Compound; Space group; System; Method; Remark; Result; lab value
BaAg2In; R-3m; -; r2SCAN meta-GGA; -; "real permittivity ε′ at 633 nm -7.3; absorptive part ε_2 of the complex permittivity for 633 nm light 9.6"; -
Ge3C; R3m; uniaxial strain ∥ [11-20]: -0.75%; r2SCAN meta-GGA; doubtful; electron-phonon resistivity at 300 K 60.9 μΩ-cm; -
4H-SiC; P63mc; F on C's site next to Ti on Si's site; r2SCAN meta-GGA; -; "metastable E(+3/+2) - E_VBM 0.58 eV; metastable E(+2/+1) - E_VBM 0.69 eV"; -
Cu2Al2TeSe3; C2; V_Cu defect, at the chemical potential limit most favorable to the defect; r2SCAN with HSE06 band edges; -; "E_form at the VBM (q = 0) 0.82 eV; E_form at the VBM (q = -1) 0.91 eV"; -
La2GeP; Cmcm; -; r2SCAN+rVV10; -; "EFG tensor eigenvalue V_zz for Ge -13.8 ×10²¹ V/m²; EFG asymmetry parameter η at the Ge site 0.24; absolute value of eQV_zz/h at the germanium nucleus 65.5 MHz; highest nuclear quadrupole resonance frequency of germanium 10.9 MHz; EFG tensor eigenvalue V_zz for P -1.12 ×10²¹ V/m²; EFG asymmetry parameter η at the P site 0.11"; -
Pd2AgSi4; R-3m; -; r2SCAN meta-GGA; -; "absorption cross section per particle volume (C_abs/V) for a small sphere immersed in water, 400 to 700 nm 18 μm²/μm³; absorption cross section per particle volume (C_abs/V) for a small sphere immersed in water, 700 to 1350 nm 5.1 μm²/μm³"; -
Sc5ZrAl6; Immm; -; r2SCAN meta-GGA; -; "EFG tensor eigenvalue V_zz for Zr 0.32 ×10²¹ V/m²; EFG asymmetry parameter η at the Zr site 0.49; absolute value of eQV_zz/h at the zirconium nucleus 1.36 MHz; highest nuclear quadrupole resonance frequency of zirconium 0.391 MHz"; -
ScSbF6; P21; -; r2SCAN+rVV10; -; E_form -3.38 eV per atom; -
ZrP2O6H2; P-3m1; -0.8% biaxial strain in the (0001) plane; rev-vdW-DF2; -; V/N 12.6 Å³/atom; unstrained ZrP2O6H2 (P-3m1): volume 12.89 Å³/atom (diffraction)
HfGeTe4; Cmc21; -; r2SCAN meta-GGA; -; r2SCAN band gap without spin-orbit coupling 0.51 eV; band gap 0.6 eV (UV-vis-NIR absorption)
Ba2Au4Ge3Bi; P-4m2; -; r2SCAN meta-GGA; -; "Drude plasma frequency 4.25 eV; square root of the mean-square Fermi velocity 6.34 ×10⁵ m/s; bulk resistivity × electron mean free path 18.4 ×10⁻¹⁶ Ω m²; smallest intraband plasma frequency 3.12 eV; highest plasma frequency ω_p in any direction 4.71 eV; resistivity scaling figure of merit ρλ for the best axis 14.8 ×10⁻¹⁶ Ω m²"; -
HfCu2Au; Pmmn; -; r2SCAN meta-GGA; -; "free-carrier plasma energy without interband screening 4.26 eV; smallest eigenvalue of the unscreened plasma frequency tensor 3.60 eV; lowest plasmon frequency 6.53 eV; solar absorptance α_s (opaque) 46 %; daylight transmittance of a 10 nm film 26 %; spectral width of the hyperbolic regime 0.00 eV"; -